optB88-vdW run on SiP (P-3m1), +1% biaxial strain in the (0001) plane finished: V/N = 21.3 Å^3/atom [lab value: unstrained SiP (Cmc21): volume = 20.64 Å³/atom (293 K, diffraction)]
HSEsol run on ilmenite-type NiTiO3 finished: calculated min. direct gap = 4.24 eV